Calculated properties

Na3Li3MgCl8 (space group R-3m)
functional: DFT-HSE06
calculated E_gap: 6.95 eV

V(SO4)2Cl (space group C2/m)
functional: r²SCAN+rVV10
net spin moment: 0.17 μB/atom

Sr3Fe2O4Cl2 (space group I4/mmm)
functional: DFT-HSE06
largest unsigned sphere-projected magnetic moment among iron sites: 3.43 Bohr magnetons
observed: ordered moment = 2.82 μB (for Fe)

LaBiO2Te (space group I4mm), for T = 300 K
functional: DFT-r2SCAN
lattice thermal conductivity κL: 1.8 W/m·K
phonon thermal conductivity of the isotopically pure crystal: 1.8 W/m·K
lattice thermal conductivity at a grain size of 100 nm: 1.7 W/m·K
lattice thermal diffusivity αL: 1.0 mm²/s
CV: 1.76 MJ/(m³ K)
specific-heat-weighted anharmonic phonon linewidth in percent of frequency: 5.9

moganite-type AlPO4
functional: DFT-r2SCAN
C44: 10.7 GPa
C55: 32.7 GPa
C66: 26.6 GPa
C15: -5.3 GPa
C25: 5.1 GPa
C35: 2.5 GPa

Y5Mg4Ru4 (space group I4/m)
functional: DFT-r2SCAN
free-carrier plasma frequency: 2.78 eV
r.m.s. Fermi speed: 4.01 ×10⁵ m/s
product of electrical resistivity ρ and carrier mean free path λ: 26.2 ×10⁻¹⁶ Ω m²
lowest Drude plasma frequency: 2.51 eV
largest principal value of ωp: 3.25 eV
ρλ along the most favorable axis: 19.8 ×10⁻¹⁶ Ω m²

Zr6C4As (space group Cmcm)
functional: DFT-r2SCAN
density of electronic states at εF: 0.18 per eV per atom

Rb2CuMnS4 (space group Fddd)
functional: r²SCAN+rVV10 shifted to the HSE06 gap
calculated onset–gap separation (E_onset − E_gap): 0.21 eV
589 nm absorption coefficient due to k-conserving transitions: 18 per μm
maximum theoretical PV efficiency for a 0.5-micrometer-thick absorber (direct absorption only): 16.6 %

Sc2Se3 (space group P-31c)
functional: DFT-r2SCAN
CBM effective mass: 1.20 m₀

Na4Ga3Ge3O12Cl (space group P-43n), at 600 K
functional: DFT-r2SCAN
median mean free path of heat-carrying phonons: 25 nm
median group velocity vg of the heat carriers: 2.3 km s⁻¹
median relaxation time of heat-carrying phonons: 9.0 ps

Mn5Fe5Si6 (space group Amm2)
functional: DFT-r2SCAN
mean Mn Bader volume: 11.5 Å3
mean Fe Bader volume: 10.9 Å3
mean Si Bader volume: 13.3 Å3

CsFeBr4 (space group Pnma)
functional: r²SCAN+U+rVV10
average volume per atom: 36.6 Å³/atom
observed: volume = 36.72 Å³/atom (299 K, diffraction)